Values from experiment

| formula | unit-cell volume, lab-measured |
|---|---|
| Er4P6H3C3O18 (I213, Z = 4, 150 K, diffraction) | 2423 Å³, or 17.82 Å³ per atom |
| CoO (rock-salt, Fm-3m, Z = 4, high and intermediate temperatures, above 284 K) | 77.31 Å³, or 9.66 Å³ per atom |